DFT results

We ran HSE06+SOC on MgS/In0.125Ga0.875As0.75P0.25 on Ge(110) and found that its hole barrier from the first layer into the second is -2.60 eV, its computed first layer's gap is 4.53 eV and its computed second layer's gap is 1.38 eV.

We ran HSE06 on NaZn₂GaS₄ in I-42m, tetragonal and found that its computed band gap is 3.34 eV.

When SrPb₃Ti₄O₁₂ in Amm2, orthorhombic is calculated with optB88-vdW, the hole mass (harmonic mean over directions) is 0.652 m_e.

When LiVMoO₄Cl in P2₁/m, monoclinic is calculated with r²SCAN+U, the field gradient Vzz (Cl) is 9.03 ×10²¹ V/m², the field gradient's asymmetry (Cl) is 0.13, the quadrupole coupling size (Cl) is 17.8 MHz and the highest NQR line (Cl) is 8.95 MHz.

We ran r2SCAN on Cu₂C₅NH₄SCl in Pc, monoclinic and found that its shear modulus is 10.4 GPa, its Young's modulus is 27.6 GPa, its Poisson ratio is 0.33, its density is 2.61 g/cm³, its hydrostatic bulk modulus is 22.8 GPa and its universal anisotropy index is 3.5.

When Rb₂ReS₄ in Pnma, orthorhombic is calculated with r²SCAN+rVV10, the magnetisation is 0.057 T and the spin polarisation at Fermi level is 99 %.

We ran r²SCAN+U on Rb2Np(PO4)2 in P-3 and found that its energy above hull is 0.0 meV/atom and its density is 4.20 g/cm³.

When Li₃PSe₄ in Pmn2₁, orthorhombic is calculated with r²SCAN+rVV10, the formation energy is -0.88 eV per atom.

When Sn on La's site in amorphous La2O3 (mean over sites, Fermi level at the valence band's top, against grey Sn and double hcp La) is calculated with r2SCAN (remark: the same calculation in HSE06 failed its lab check; a learned potential made the glass), the formation energy (charge +1) is 2.93 eV, the formation energy (charge 0) is 5.70 eV and the formation energy (charge -1) is 7.14 eV.

When NiGa₄Al₅ in P4/mmm, tetragonal is calculated with r2SCAN, the formation energy is -0.04 eV per atom.

When BaCa₂Ni₃Sn₃Ge₆ in Fmm2, orthorhombic is calculated with BLYP (remark: doubtful: it includes the strain energy of another functional's geometry), the formation energy is -0.26 eV per atom.

We ran r²SCAN+rVV10 on BaSrAgSb in F-43m, cubic (300 K) and found that its frequency below which heat is carried in 100 nm grains (50%) is 55 cm-1 and its frequency below which heat is carried in 100 nm grains (90%) is 96 cm-1.

When a vacancy on the Bi sublattice (V_Bi) in Sr₄BiI₅ in C2/m, monoclinic (at the chemical potential limit most favorable to the defect) is calculated with r²SCAN+rVV10 with HSE06 band edges (remark: further charges may be stable), the formation energy with Fermi level at valence band top (charge +3) is -0.87 eV, the formation energy with Fermi level at valence band top (charge +2) is -1.14 eV, the formation energy with Fermi level at valence band top (charge +1) is -0.82 eV and the formation energy with Fermi level at valence band top (charge 0) is 1.06 eV.

In experiments on Gd2O3 (C2/m), the Debye temperature is 362 K (polycrystal, from elastic constants, sonic resonance). We ran r2SCAN on hexagonal Gd₂O₃ and found that its highest phonon frequency is 589 cm-1, its highest longitudinal phonon frequency at gamma is 582 cm-1, its mean phonon frequency is 284 cm-1, its Debye temperature of the mean phonon frequency is 545 K, its widest phonon gap is 0 cm-1 and its zero point energy is 52.9 meV/atom.

We ran r²SCAN+rVV10 on BaSrPtGe in R3m, rhombohedral and found that its interband ε2 (0.5 eV) is 47, its interband ε2 (0.75 eV) is 45, its interband ε2 (1 eV) is 25, its interband ε2 (1.25 eV) is 19, its interband ε2 (1.5 eV) is 13 and its interband ε2 (2 eV) is 6.8.

We ran r²SCAN+rVV10 with dielectric-dependent hybrid r²SCAN band edges on the tetragonal CuInSe₂(110)/cubic InP(110) heterojunction and found that its valence offset (film less substrate) is 0.29 eV.